{"compound": "LaNi2Zn3", "space_group": "P6/mmm", "method": "RPBE", "energy of adsorption of NH2 (GGA-RPBE) [eV]": -0.64, "ΔE_H* − ΔE_NH2* from RPBE [eV]": 0.15}
{"compound": "A15 V3Ge", "space_group": "Pm-3n", "method": "DFT (PBE)", "shear modulus (isotropic average) [GPa]": 48.1, "tensile modulus (isotropic) [GPa]": 133, "Poisson's ratio of a randomly oriented polycrystal": 0.380, "second-order elastic constant C11 [GPa]": 246, "second-order elastic constant C12 [GPa]": 154, "second-order elastic constant C13 [GPa]": 154, "experiment": "C11 = 296.6 GPa (single crystal, 300 K, ultrasonic pulse technique), C12 = 113.3 GPa (A15, single crystal, 77 K)"}
{"compound": "monoclinic MnPd8Te2", "space_group": "C2/m, monoclinic", "method": "r2SCAN meta-GGA", "elastic constant C46 [GPa]": -8.2}
{"compound": "monoclinic ordered Sr0.5Ca0.5LaTe2", "space_group": "P2/m, monoclinic", "method": "r2SCAN+rVV10", "principal component of the electric field gradient at the strontium site [×10²¹ V/m²]": 0.20, "η_Q(Sr)": 0.51, "absolute value of the nuclear quadrupole coupling constant of strontium [MHz]": 1.50, "frequency of the uppermost Sr NQR line [MHz]": 0.245, "principal component of the electric field gradient at the calcium site [×10²¹ V/m²]": 0.06, "η_Q(Ca)": 0.03}
{"compound": "tetragonal BaIr2Zn2 (112)", "space_group": "I4/mmm, tetragonal", "method": "the study of adsorption in HSE06 (starting from r2SCAN's structures)", "C adsorption energy (HSE06) [eV]": 1.70, "O adsorption energy (HSE06) [eV]": 0.46, "HSE06 adsorption energy difference ΔE_C* − ΔE_O* [eV]": 1.233}
{"compound": "trigonal KCoRhF6", "space_group": "P312, trigonal", "method": "r2SCAN+U", "electron effective mass m_n* (density of states) [m_e]": 14, "effective density of states at the conduction band edge at room temperature [cm⁻³]": 1.3e+21, "ΔE to next CB (same spin) [eV]": 0.00, "energy offset to the CBM of the other spin channel [eV]": 0.02, "hole eff. mass [m_e]": 40, "valence band DOS mass [m_e]": 28}
{"compound": "trigonal CsYNiCl6", "space_group": "P312, trigonal", "method": "r2SCAN+U+rVV10", "heat of formation [eV atom⁻¹]": -2.0}
{"compound": "Ta2CoNiIr2Zn2", "space_group": "P-4m2", "method": "r2SCAN meta-GGA", "bulk modulus K [GPa]": 232}
{"compound": "rhombohedral NiSnO3", "space_group": "R-3, rhombohedral", "system": "-1.5% [11-20] uniaxial strain", "method": "r2SCAN+rVV10", "net magnetic moment μ [Bohr magnetons per atom]": 0.4}
{"compound": "orthorhombic ZrSbSe", "space_group": "Immm, orthorhombic", "method": "HSE06+D3", "heat of formation [eV atom⁻¹]": -1.2}
{"compound": "monoclinic Cu5In", "space_group": "C2/m, monoclinic", "system": "+3% isotropic strain within the (001) plane", "method": "r2SCAN meta-GGA", "density of states within about 0.2 eV of the Fermi energy [states/eV per atom]": 0.306, "E(ε) − E(0) [meV per atom]": 14.75, "half-trace of the in-plane stress tensor (compression negative) [GPa]": 5.366}
{"compound": "trigonal BaSb2O6", "space_group": "P-31m, trigonal", "method": "r2SCAN+rVV10", "net magnetic moment μ [Bohr magnetons per atom]": 0.0}